First-principles data

Boltzmann equation in r2SCAN predicts that monoclinic SiO2 (space group C2/c, no. 15) (temperature: 300) has a mean relative phonon linewidth at 300 K (r2SCAN) of 1.1 % and an off-diagonal share of the lattice thermal conductivity at 300 K from r2SCAN Boltzmann transport of 9.00 %.

r2SCAN+rVV10 predicts that monoclinic PdRh3Se8 (space group C2/m, no. 12) has a reflectance at a wavelength of 450 nm of 52 %, a reflectance at a wavelength of 550 nm of 52 %, a reflectance at a wavelength of 633 nm of 52 % and a reflectance at a wavelength of 650 nm of 52 %.

r2SCAN+U gives tetragonal CrSnRuO6 (space group P4_2nm, no. 102) (at a temperature of 300 K) a 50% thermal conductivity accumulation frequency of 81 cm^-1 and a 90% thermal conductivity accumulation frequency of 186 cm^-1.

r2SCAN+rVV10 gives Fr2TaAt6 (space group I4/mmm) a magnitude of the Ta spin magnetic moment with spin-orbit coupling of 0.70 μ_B.

PBEsol predicts that a neutral Y-on-Sc antisite (Y_Sc) (site 2 of 3) in monoclinic YSc3In3N7 (space group Cm, no. 8) (42-atom host supercell) has a calculated largest spacing between adjacent energy levels near the Fermi level of 1.385 eV and a calculated E_LUMO − E_HOMO of 1.385 eV.

r2SCAN+U+rVV10 gives monoclinic CuBrCl (space group Cm, no. 8) a copper 3d occupation number per atom of 9.4, a copper 3d band centre (filled states only, valence band top at zero) of -3.40 eV, a bromine 4p occupation number per atom of 5.4, a bromine 4p band centre (filled states only, valence band top at zero) of -2.07 eV, a chlorine 3p occupation number per atom of 5.5 and a chlorine 3p band centre (filled states only, valence band top at zero) of -2.49 eV.

r2SCAN predicts that orthorhombic LiTmSiO4 (space group Pnma, no. 62) has an electron effective mass m_e* along the a direction of 0.52 mₑ, a b-axis electron effective mass of 0.54 mₑ and a m_e* along c of 0.56 mₑ.

GW (G0W0 from r2SCAN) gives monoclinic Al2Se3 (space group Cc, no. 9) a calculated smallest direct gap of 3.57 eV, a Z_VBM of 0.78, a Z_CBM of 0.81, a calculated fundamental gap including spin–orbit effects of 3.55 eV and a calculated spin-orbit-corrected direct band-gap energy of 3.55 eV. In the lab, it shows a band gap of 3.1 eV (α, monoclinic).

r2SCAN predicts that orthorhombic BaCaGaGe (space group Amm2, no. 38) has a reflectance at a wavelength of 450 nm of 40 %, a reflectance at a wavelength of 550 nm of 43 %, a reflectance at a wavelength of 633 nm of 47 % and a reflectance at a wavelength of 650 nm of 47 %.

optB88-vdW gives rhombohedral Ni3Au2Ga2 (space group R-3m, no. 166) (remark: doubtful: it includes the strain energy of another functional's geometry) an E_f of -0.18 eV atom⁻¹.

r2SCAN predicts that orthorhombic Rh2InSn2 (space group Pmmn, no. 59) has a tin 5s occupation number per atom of 1.3, a tin 5s band centre (filled states only, Fermi level at zero) of -7.95 eV, a tin 5p occupation number per atom of 2.5 and a tin 5p band centre (filled states only, Fermi level at zero) of -3.82 eV.

HSE06 + spin-orbit coupling gives holes in Mg2NF (space group I41/amd) a peak thermoelectric power factor per relaxation time at 300 K of 24 ×10¹⁰ W/(m K² s), a peak thermoelectric power factor per relaxation time at 600 K of 45 ×10¹⁰ W/(m K² s) and a peak thermoelectric power factor per relaxation time at 900 K of 56 ×10¹⁰ W/(m K² s).

r2SCAN gives a (001)-oriented surface of C54 RuAl2 (thickness t = 8.8 Å) an average nearest-neighbor distance ⟨d_NN⟩ of 2.557 Å, a separation of the film's two opposite outermost atomic planes of 6.720 Å and a shortest interatomic contact of 2.505 Å.

r2SCAN gives orthorhombic Ca2NiPdNH (space group Pmmm, no. 47) a B_0 of 87 GPa.

r2SCAN+rVV10 gives rhombohedral MnFeCo4Ga2 (space group R-3m, no. 166) (R-3m-ordered, unlike-pair fraction 100%) a magnetic moment per atom of 1.23 μB per atom.

r2SCAN predicts that a (112)-oriented surface of monoclinic Hf5Sn2 (space group C2/m, no. 12) has an E_vac − E_F of 4.13 eV.

r2SCAN+rVV10 predicts that a-Al2O3-HfO2 (26.1 mol% HfO2, balance Al2O3) (remark: a learned potential made the glass) has a Cahill-Pohl minimum thermal conductivity at 300 K of 1.3 W/m-K, a Cahill-Pohl minimum thermal conductivity at high temperature of 1.6 W/m-K, a longitudinal acoustic velocity of 6.83 km s⁻¹ and a transverse sound velocity of 3.74 km s⁻¹.

r2SCAN gives trigonal Li6HfZr2N6 (space group P-31m, no. 162) a convex hull distance ΔE_hull of 1 meV per atom, a cohesive energy of 5.06 eV atom⁻¹, a ρ of 5.37 g/cm^3 and an energy of formation including the spin-orbit interaction of -1.327 eV atom⁻¹.

r2SCAN predicts that tetragonal Mg3ZnO4 (space group P4/mmm, no. 123) has a dν/dP of the highest-wavenumber mode of 3.3 cm-1/GPa, a mode Grüneisen parameter γ of the highest optical phonon of 0.92, a smallest Gruneisen parameter of phonon modes at 50 cm-1 and above of 0.43 and a K_0 of 173 GPa.

r2SCAN gives Bi2RuAlO6 (space group R-3) (+1.5% biaxial strain in the (0001) plane) a density of states N(E) averaged over approximately E_F ± 0.2 eV of 0.426 states/eV per atom, a DOS spin polarization near E_F of -99.96 %, a max. atomic spin moment m_s of 0.759 μ_B, a strain energy of 6.217 meV per atom and an average in-plane stress (tensile positive) of 5.851 GPa.

r2SCAN gives SrMg2PtGa (space group I4mm) a ρ × λ (worst axis) of 12.8 ×10⁻¹⁶ Ω m².

r2SCAN gives Eu2AlH7 (space group C2/c) a magnetization of 1.47 T.

r2SCAN+D3 gives orthorhombic CrC6O6 (space group Pnma, no. 62) (remark: D3 may have made this false) a length of lattice vector a of 11.353 Å, a lattice parameter b of 10.815 Å and a c-axis length of 6.135 Å. Experiment gives it a = 11.769, b = 11.092, c = 6.332 Å (diffraction, on the paper's own axes).

r2SCAN+rVV10 predicts that In4Sn2Bi5 (space group C2/m) has a mean Bader atomic volume of indium of 27.1 Å³, a mean Bader atomic volume of tin of 28.9 Å³ and a mean Bader atomic volume of bismuth of 35.0 Å³.

vdW-DF3-opt1 predicts that a freestanding sheet of rhombohedral As3Se4 (space group R-3m, no. 166) (1L) has a cleavage energy E_cl of 0.35 J/m2.

r2SCAN gives cubic Co2IrSi (space group F-43m, no. 216) an Ir magnetic moment of 0.26 μ_B and a Si magnetic moment of -0.04 μ_B.

HSE06 gives rhombohedral Na4U3MoN8 (space group R-3m, no. 166) a calculated band gap of 1.49 eV.

r2SCAN predicts that trigonal La6CoGe2S14 (space group P3, no. 143) has a mean net atomic charge of La from Bader analysis of 1.95 e, a mean net atomic charge of Co from Bader analysis of 0.97 e, a mean net atomic charge of Ge from Bader analysis of 1.44 e and a mean net atomic charge of S from Bader analysis of -1.11 e.

r2SCAN+D3(BJ) predicts that Rh substituting for Ga (Rh_Ga) in tetragonal Ga2S2Te (space group I4_1md, no. 109) (on 1 of 16 sublattice sites) (remark: doubtful: it includes the strain energy of another functional's geometry) has an energy of substitution of 2.40 eV.

PBEsol gives trigonal CuAu2PdIn (space group P3m1, no. 156) a density of states N(E) averaged over approximately E_F ± 0.2 eV of 0.420 states/eV per atom, an isotropic shear modulus μ (Hill approximation) of 14.31 GPa, an isotropic Young's modulus in the Voigt–Reuss–Hill (VRH) scheme of 41.40 GPa, an elastic stiffness constant C11 of 153.5 GPa, an elastic stiffness constant C12 of 130.1 GPa and an elastic stiffness constant C13 of 102.8 GPa.

r2SCAN+rVV10 predicts that orthorhombic TbTe3 (space group Cmcm, no. 63) has a volume per atom of 30.0 Å^3/atom.

DD-RSH-CAM predicts that chalcopyrite MgSiAs2 (space group I-42d) has a calculated largest spacing between adjacent energy levels near the Fermi level of 1.879 eV and a calculated E_LUMO − E_HOMO of 1.879 eV. Experiment gives MgSiAs2 (I-42d) a band gap of 1.83 eV.